In2SiS3 (P-1), electrons by r²SCAN+SOC → Seebeck coefficient at 600 K (doping 1e+18 per cm³) -631 μV/K, Seebeck coefficient at 600 K (doping 1e+19 per cm³) -434 μV/K, Seebeck coefficient at 600 K (doping 1e+20 per cm³) -244 μV/K, Seebeck coefficient at 600 K (doping 1e+21 per cm³) -90 μV/K
TaAu2 (P63/mmc) by r²SCAN → energy of formation 0.13 eV/atom
Na2SrPbBr6 (R3) by HSE06 → calculated least direct gap 4.83 eV, calculated band gap with spin-orbit coupling 4.02 eV, calculated least direct gap with spin-orbit coupling 4.08 eV
Mg2GaSi (P2_1/m, #11) by r²SCAN → states at the Fermi level 0.19 per eV per atom
MoO3 (P63/m), interstitial Li by r²SCAN with HSE06 band edges (remark: further charges may be stable) → unpaired electrons (charge +1) 0.00, unpaired electrons (charge 0) 1
Mg2HgZnS4 (I-42m), electrons by r²SCAN+SOC → Seebeck coefficient at 900 K (doping 1e+18 per cm³) -454 μV/K, Seebeck coefficient at 900 K (doping 1e+19 per cm³) -261 μV/K, Seebeck coefficient at 900 K (doping 1e+20 per cm³) -103 μV/K
BaZnOS (Cmcm), on the r2SCAN structure by G0W0 from r²SCAN → calculated least direct gap 4.19 eV
Mg30NiFeO32 (P4/mmm, #123) by r²SCAN+U → elastic constant (C11) 311 GPa, elastic constant (C12) 95.5 GPa, elastic constant (C13) 96.7 GPa, elastic constant (C33) 316 GPa, elastic constant (C44) 149 GPa, elastic constant (C66) 148 GPa
Mg6Rh5Pt (Immm, #71) by r²SCAN → calculated band gap 0.00 eV
Ag3Al2GaSe6 (C2, #5) by PBEsol → longitudinal speed of sound in a polycrystal 4.021 km/s, transverse speed of sound in a polycrystal 1.843 km/s, elastic Debye temperature 214.0 K
MgV3O8 (C2/c, #15) by r²SCAN+U → bulk over shear modulus 2.32, longitudinal sound speed 7.03 km/s, transverse sound speed 3.68 km/s, mean sound speed 4.12 km/s, Debye temperature 530 K, minimum lattice thermal conductivity 1.5 W/(m K)
gallium vanadate (Cmcm, #63) by PET-MAD-S 1.6 (machine-learned potential) → volume 11.5 Å³/atom
Ag4In2Sn (R-3m, #166) by r²SCAN (remark: doubtful: it includes the strain energy of another functional's geometry) → energy of formation 0.07 eV/atom
Sr2PO3N (Pnma), Li on Sr's site, site 4c at 0.16 0.25 0.58 by HSE06 (remark: further charges may be stable) → transition level above valence band (0/-1) 0.72 eV, transition level below conduction band (0/-1) 4.53 eV
CdSe(110) [F-43m] on GeTe(11-20) [R3m] by r²SCAN+rVV10 → work of separation 0.669 J/m², shortest distance across 2.76 Å, interface dipole -0.0452 eV
Pb3ZrTi2O9 (P4mm) by HISS → mean electron mass 0.88 m_e
indium phosphide by r²SCAN → powder d 62.2 pm/V, largest d with pump and harmonic polarised alike 84.9 pm/V, refractive index 3.102, Miller ratio 0.097 pm/V; vs lab value: refractive index = 3.05 (at 10000 nm)
Cs3CuHg2Cl9 (P-3m1) by r²SCAN+rVV10 → net moment 0.00 μB/atom
BaCdOPo (P6_3mc, #186) by AM05 → calculated band gap 0.77 eV
L12 TiPt3, T/K = 600 by r²SCAN → frequency below which heat is carried (50%) 81 cm-1, frequency below which heat is carried (90%) 196 cm-1
Mg3Nb2O8 (C2/c, #15), temperature: 300 by HSE06 → lattice thermal conductivity in its best direction at 300 K by the Boltzmann equation in HSE06 6.32 W/(m K), mean lattice thermal conductivity with one isotope of each element at 300 K by the Boltzmann equation in HSE06 5.12 W/(m K), share of the heat-carrying phonons' scattering that is by four-phonon collisions at 300 K by the Boltzmann equation in HSE06 5.0 %, free path beyond which half of the heat is carried at 300 K by the Boltzmann equation in HSE06 26.9 nm, lattice thermal conductivity along a at 300 K by the Boltzmann equation in HSE06 4.21 W/(m K), lattice thermal conductivity along b at 300 K by the Boltzmann equation in HSE06 4.84 W/(m K)
BaNbF6 (P-1, #2) by r²SCAN → electron mass (at 3° from a) 6.1 m_e, electron mass (at 11° from [011]) 49 m_e
SnIrPtO6 (Cm, #8) by r²SCAN+rVV10 → density of states within about 0.4 eV of the Fermi level 0.319 states/eV per atom, spin polarisation near the Fermi level -42.62 %, largest spin moment on one atom 0.666 μB
cadmium germanium phosphide chalcopyrite, temperature: 300, mass of: Cd, mass: 65.4 by Boltzmann equation in r²SCAN, with Cd's mass set to 65.4 → mean lattice thermal conductivity at 300 K by the Boltzmann equation in r2SCAN, with one element's mass changed 20.82 W/(m K), lattice thermal conductivity in its best direction at 300 K by the Boltzmann equation in r2SCAN, with one element's mass changed 21.33 W/(m K), lattice thermal conductivity in its worst direction at 300 K by the Boltzmann equation in r2SCAN, with one element's mass changed 20.57 W/(m K), ratio of the best direction's lattice thermal conductivity to the worst's at 300 K by the Boltzmann equation in r2SCAN, with one element's mass changed 1.04, mean lattice thermal conductivity with one isotope of each element at 300 K by the Boltzmann equation in r2SCAN, with one element's mass changed 21.54 W/(m K), mean width of the phonons, as a share of their frequency, at 300 K by the Boltzmann equation in r2SCAN, with one element's mass changed 1.00 %
LaYGaSi (Amm2) by r²SCAN → nearest neighbours (Ga–Si) 2.55 Å, nearest neighbours (Y–Si) 3.08 Å, nearest neighbours (La–Ga) 3.12 Å
Sr3CaBi2O9 (P-1, #2) by r²SCAN → bulk over shear modulus 2.11, longitudinal sound speed 5.31 km/s, transverse sound speed 2.86 km/s, mean sound speed 3.19 km/s, Debye temperature 387 K, minimum lattice thermal conductivity 1.0 W/(m K)
Ti2Sn (P63/mmc), at 12 GPa by r²SCAN (remark: doubtful: the average over energy may be far from the value at the Fermi level itself, and can even change the other way) → density of states within about 0.2 eV of the Fermi level 0.398 states/eV per atom
Y3ZrIr8 (R3m) by r²SCAN → width of hyperbolic range 0.00 eV, mean interband ε2 from 800 to 2500 nm 60
YbTaO4 (C2/c) by r²SCAN → calculated least direct gap 0.96 eV, calculated band gap with spin-orbit coupling 0.73 eV
Zn2Si2SbAs3 (C2, #5) by HSE06 → calculated band gap 1.38 eV
Ca2Bi2O2S3 (C2/m) by r²SCAN → elastic constant (C46) 5.1 GPa
enargite-type copper selenophosphate by r²SCAN → rms displacement at 298 K (Se, a) 0.100 Å, rms displacement at 298 K (Se, b) 0.099 Å, rms displacement at 298 K (Se, c) 0.094 Å